At the PET-OMAD-S+D3(BJ) (machine-learned potential) level, Au4 Br3 Cl1 Se4 (P1) shows a bulk modulus of 29 GPa.
At the r2SCAN level, Sc4Al3Si (Pmm2) shows a bulk modulus of 80 GPa.
According to r2SCAN, NiSc2N2 (I4/mmm) has a bulk modulus of 188 GPa.
At the PBEsol level, Al3 As2 Sb1 (I-4m2) shows a bulk modulus of 65 GPa.
According to r2SCAN, Sr2Mg6Ga3 (P-62m) has a bulk modulus of 37 GPa.
At the r2SCAN level, Ti1 Zr5 (Amm2) shows a bulk modulus of 97 GPa.
At the r²SCAN+rVV10 level, CsC6HO4Cl2·2H2O (P21/c) shows a bulk modulus of 20 GPa.
At the r2SCAN level, In1 Mg1 Tm1 (P-62m) shows a bulk modulus of 61 GPa.
At the r2SCAN level, Ca1 Sr2 Zn1 (P4/mmm) shows a bulk modulus of 19 GPa.
At the r2SCAN level, Nb2 O8 Ti1 Zn1 (P2) shows a bulk modulus of 175 GPa.
At the B3LYP level, Al1 Ga1 O4 Pb1 (P4/nbm) shows a bulk modulus of 67 GPa.
According to r2SCAN, Ge6 La2 Mn6 Sr1 (I4/mmm) has a bulk modulus of 72 GPa.
According to r2SCAN, Ag1 Au1 (R-3m) has a bulk modulus of 129 GPa.
According to PBEsol, As1 Ga4 In2 P5 (P3m1) has a bulk modulus of 75 GPa.
According to r2SCAN, hexagonal ZrO (P-62m) has a bulk modulus of 211 GPa.
At the r2SCAN level, C9 Zr10 (C2/c) shows a bulk modulus of 207 GPa.
According to r2SCAN, Nb2 Ta2 Ti5 (P-1) has a bulk modulus of 135 GPa.
According to PBEsol, Se1 Te1 Zn2 (Pmc21) has a bulk modulus of 57 GPa.
At the r2SCAN level, La9 Ni38 (R-3m) shows a bulk modulus of 121 GPa.
According to PBEsol, Al2 Ni3 Sb2 (R-3m) has a bulk modulus of 63 GPa.
At the r2SCAN level, WPd8 (I4/mmm) shows a bulk modulus of 205 GPa.
At the r²SCAN+U level, Fe3O2(O2)3 (R-3) shows a bulk modulus of 133 GPa.
As measured, CeO2 (Fm-3m) has a bulk modulus of 204 GPa (fluorite, 300 K). At the r²SCAN+D4 level, ceria (CeO2) shows a bulk modulus of 194 GPa.
According to r²SCAN+rVV10, Ag2 In1 Si1 Te4 (Fmm2) has a bulk modulus of 40 GPa.
According to r2SCAN, Mg4Cd2SeS5 (P3m1) has a bulk modulus of 58 GPa.
According to PBEsol, LaAgSe2 (P2/m) has a bulk modulus of 48 GPa.
At the r2SCAN level, H6 Lu1 Rh1 (R-3m) shows a bulk modulus of 86 GPa.
At the r2SCAN level, C4 Co1 O4 Rb1 (C2/c) shows a bulk modulus of 10 GPa.
According to r2SCAN, Ba1 Ca2 Zn3 (P4/mmm) has a bulk modulus of 31 GPa.
According to r²SCAN+U, Ni1 O6 V2 (C2/c) has a bulk modulus of 71 GPa.
At the r²SCAN+U+rVV10 level, F8 Sn1 Ti1 (P21) shows a bulk modulus of 18 GPa.
At the r2SCAN level, Cu3 Ga4 Li1 S8 (P-4) shows a bulk modulus of 76 GPa.